Q: What does r2SCAN+rVV10 give for Zr₃AsTe₃ (P2₁/m)?
A: The formation energy per atom is -1.14 eV atom⁻¹.

Q: What does B3LYP give for δ-AuSn (P6₃/mmc)?
A: The formation energy per atom is -0.09 eV atom⁻¹.
Experimentally, AuSn (P63/mmc) has a formation enthalpy of -30.5 kJ/mol (at 273 K, by metal solution calorimetry).

Task: estimate the PET-OMAD-S (machine-learned potential) result for Cd₃Se₂S (Pm).
Answer: formation energy per atom -0.58 eV atom⁻¹

Q: What does N12 give for Sc2InS (R3m)?
A: The formation energy per atom is -1.10 eV atom⁻¹.

Task: estimate the rMS-RPBEl result for Nb₃AsN (Pm3̄m).
Answer: formation energy per atom -0.45 eV atom⁻¹

Q: What does r²SCAN give for Mg₂PtPd₃ (Cmmm)?
A: The formation energy per atom is -0.60 eV atom⁻¹.

Q: What does B3LYP give for green phase BaTm₂CuO₅?
A: The formation energy per atom is -3.01 eV atom⁻¹.

Q: What does r²SCAN give for Fe₅Zn₂Ga (I4/mmm)?
A: The formation energy per atom is -0.06 eV atom⁻¹.